Calculated properties

Formula & Space group & Case & Functional & Remark & Result & expt. \\
\hline
lanthanum lutetium oxide & R$\bar{3}$ & absolute temperature 600 K & r2SCAN meta-GGA & - & force from third-order IFCs as % of that from second-order IFCs at classical thermal displacements 21; percent of heat-carrying phonon scattering due to four-phonon processes 8; coherences' conductivity κ$_{C}$ as a percentage of total lattice thermal conductivity 16 & - \\
Ti$_{4}$PtAg & Cmmm & - & DFT (PBEsol) & without LO-TO splitting & ω$_{max}$(Γ) 310 1/cm & - \\
antifluorite lithium telluride & - & - & r2SCAN meta-GGA & - & ΔH$_{f}$ -1.20 eV per atom & formation enthalpy -1.23 eV/atom (298 K) \\
La$_{2}$CuGaSe$_{5}$ & Cmc2$_{1}$ & $\mathrm{Ga_{La}}$, Wyckoff site 4a, (x, y, z) = (0, 0.12, 0), atomic chemical potentials minimizing the defect formation energy & r²SCAN+rVV10 with HSE06 band edges & further charges may be stable & formation energy (charge 0, Fermi level at VBM) 1.36 eV; formation energy (charge -1, Fermi level at VBM) 2.43 eV; formation energy (charge -2, Fermi level at VBM) 3.74 eV & - \\
LaGa$_{2}$–Si (110) interface & - & - & r2SCAN meta-GGA & - & interfacial energy per unit area (γ$_{int}$) 0.71 J/m² & - \\
CaLaPd2 & Pmc21 & - & r2SCAN meta-GGA & - & Pd–Pd nearest-neighbor distance 2.86 angstrom; shortest La–Pd bond length 3.02 angstrom; shortest Ca–Pd bond length 3.05 angstrom & - \\
Sr$_{4}$Au$_{2}$O & I4/mmm & - & r2SCAN meta-GGA & - & wavelength of the dip in reflectivity 400 nm; reflectance R(λ$_{dip}$) 7 % & - \\
In (101) [I4/mmm] grown on Sr$_{3}$V$_{2}$O$_{8}$ (0001) [R$\bar{3}$m] & - & - & r²SCAN+rVV10 & - & shortest nearest-neighbor distance across the interface 2.46 angstrom; interfacial dipole 2.12 eV & - \\
Na$_{3}$VSiO$_{4}$(BO$_{3}$) & P2$_{1}$/m & - & r²SCAN+U shifted to the HSE06 gap & - & lowest photon energy with direct absorption coefficient α$_{dir}$ ≥ 1 μm⁻¹ 3.20 eV; calculated blueshift of the absorption onset from the bandgap 0.10 eV; lowest photon energy with direct absorption coefficient α$_{dir}$ ≥ 10 μm⁻¹ 4.70 eV; direct contribution to the absorption coefficient at 589 nm 0.00 per μm; limiting efficiency of a 0.5-micrometre-thick solar cell based on the direct absorption spectrum 1.2 % & - \\
Cs3PmDy2Te6 & C2/m & - & r²SCAN+rVV10 & - & electron effective mass m$_{n}$* (density of states) 1.2 mₑ; CB effective density of states at 300 K 3.3e+19 per cm³; energy difference between the first and second conduction bands 0.28 eV; effective mass of holes 0.53 mₑ; valence-band density-of-states effective mass 1.1 mₑ; effective valence band density of states (300 K) 2.8e+19 per cm³ & - \\
AgAu5Sn6 & C2/m & - & r2SCAN meta-GGA & - & interband contribution to ε$_{2}$ at 0.5 eV 133; interband contribution to ε$_{2}$ at 0.75 eV 70; interband contribution to ε$_{2}$ at 1 eV 42; interband contribution to ε$_{2}$ at 1.25 eV 30; interband contribution to ε$_{2}$ at 1.5 eV 21; interband contribution to ε$_{2}$ at 2 eV 13 & - \\
Li8PbO6 & R-3 & - & HSE06 hybrid DFT & - & calculated minimum direct band gap 4.21 eV & - \\
magnesium metasilicate ilmenite & - & $\mathrm{N_{O}}$, defect formation energy minimized over growth conditions & r²SCAN with HSE06 band edges & - & formation energy (charge +3, Fermi level at VBM) -1.20 eV; formation energy (charge +1, Fermi level at VBM) 1.12 eV; formation energy (charge 0, Fermi level at VBM) 2.62 eV; formation energy (charge -1, Fermi level at VBM) 5.94 eV & - \\
Ir2Sb2TeS & P21 & - & r²SCAN+rVV10 & - & calculated bandgap energy 0.00 eV & - \\
Sc$_{3}$Ni$_{2}$In$_{3}$ & P$\bar{6}$2m & - & r2SCAN meta-GGA & - & EFG V$_{zz}$ (Sc) 2.70 ×10²¹ V/m²; scandium electric field gradient (EFG) asymmetry parameter 0.22; Sc quadrupolar coupling magnitude 14.4 MHz; Sc NQR frequency ν$_{NQR}$ (highest line) 3.06 MHz; EFG V$_{zz}$ (Ni) 4.50 ×10²¹ V/m²; nickel electric field gradient (EFG) asymmetry parameter 0.00 & - \\
ordered Zr$_{0.75}$Ti$_{0.25}$N & R$\bar{3}$m & neutral $\mathrm{V_{Ti}}$, titanium-rich environment & r2SCAN meta-GGA & - & energy of formation with atoms fixed at their unrelaxed positions 4.20 eV & - \\
wolframite indium tantalate & P2/c & $\mathrm{Ta_{i}}$ & DD-RSH-CAM & further charges may be stable & E(0/+) - E$_{VBM}$ 5.36 eV; E$_{CBM}$ - E(0/+) 1.15 eV; E(-/0) - E$_{VBM}$ 6.26 eV; E$_{CBM}$ - E(-/0) 0.25 eV & - \\
Sc3HfCu2 & P4/mmm & - & r2SCAN meta-GGA & - & elastic shear modulus 45.2 GPa; Young's modulus E 115 GPa; Poisson ratio (ν) 0.28; density ρ 6.41 g/cc; bulk modulus under hydrostatic loading 86.5 GPa & - \\
Mg$_{2}$ZnO$_{3}$ & I4/mmm & +1.6% axial strain in the [001] direction & DFT (PBEsol) & - & calculated bandgap energy 2.25 eV & - \\
high-temperature barium metasilicate & - & $\mathrm{H_{i}}$ & DD-RSH-CAM & - & E(-/+) - E$_{VBM}$ 6.06 eV; E$_{CBM}$ - E(-/+) 2.55 eV & - \\
Ti2PSe2 & R-3m & - & PBEsol+DMFT & - & maximum long-time d-shell magnetic moment in the paramagnetic phase 0.064 Bohr magnetons; instantaneous d-shell moment (maximum over sites) 1.551 Bohr magnetons; quasiparticle mass enhancement 1.122 & - \\
TiNbGe & I4/mmm & - & r2SCAN meta-GGA & - & CIE L* 78; a* coordinate in CIELAB color space 0.00; CIELAB b* 9; chroma in the CIE L*a*b* colour space 9 & - \\
RhSn$_{2}$ & Fm$\bar{3}$m & - & vdW-DF-C09 & without LO-TO splitting & ω$_{max}$(Γ) 164 1/cm & - \\
monoclinic silicon pyrophosphate & - & (001) face, top layer O, then P, from the bulk band edges & HSE06 hybrid DFT & - & surface electron affinity 3.83 eV & - \\
PaHf$_{2}$O$_{2}$N$_{3}$ & Cmcm & $\mathrm{Al_{Hf}}$ & r²SCAN, against HSE06's band edges & - & donor transition level below the conduction band minimum 2.49 eV; E$_{A}$ − E$_{V}$ for Al 0.99 eV; depth of the deepest CTL from the closest band edge 0.99 eV & - \\
BaIr$_{2}$Al$_{5}$ & Immm & - & r2SCAN meta-GGA & - & Ba-5d N(E$_{F}$) per eV per Ba atom 0.51; Ir-5d N(E$_{F}$) per eV per Ir atom 0.37; Al-3p N(E$_{F}$) per eV per Al atom 0.30 & - \\
Pb2CeCrO6 & P21/c, no. 14 & - & r²SCAN+U & - & magnetic moment per atom 0.20 μB per atom & - \\
Y$_{3}$As$_{2}$ & P$\bar{3}$m1 & - & r²SCAN+rVV10 & - & interband contribution to ε$_{2}$ at 3 eV 7.2; interband contribution to ε$_{2}$ at 5 eV 8.3 & - \\
palmierite-type Ba$_{3}$Nb$_{2}$O$_{8}$ & - & -2% (10$\bar{1}$0) biaxial strain & HSE06 hybrid DFT & - & calculated E$_{g}$^dir 6.288 eV & - \\
Ti2AlC MAX phase & P63/mmc & - & PBE0 & - & orientation-averaged shear modulus G 124 GPa; isotropic modulus of elasticity E 293 GPa; aggregate Poisson's ratio 0.181; elastic modulus C$_{11}$ 330 GPa; elastic modulus C$_{12}$ 87.2 GPa; elastic modulus C$_{13}$ 61.5 GPa & shear modulus 118.8 GPa (300 K, resonant ultrasound spectroscopy), Young's modulus 277 GPa (polycrystal, ultrasonic speeds of sound), Poisson's ratio 0.19 \\
LaRuGa6 & P4/mmm & 99Ru Mössbauer spectrum & r2SCAN meta-GGA & - & isomer shift at Ru nuclei with respect to a metallic Ru absorber -0.35 mm/s; Ru Mössbauer quadrupole coupling constant e²qQ 0.16 mm/s; EFG V$_{zz}$ (Ru) 2.03 ×10²¹ V/m²; ruthenium electric field gradient (EFG) asymmetry parameter 0.00 & - \\
La$_{3}$Rh$_{9}$GeB$_{2}$ & P$\bar{3}$m1 & - & r2SCAN meta-GGA & - & unscreened intraband plasma energy 3.08 eV; lowest principal unscreened plasma frequency 2.86 eV; ħω of the lowest plasmon 12.55 eV; solar energy absorption of an opaque layer 47 %; visible light transmittance of a 10 nm film 20 %; hyperbolic window width 0.00 eV & - \\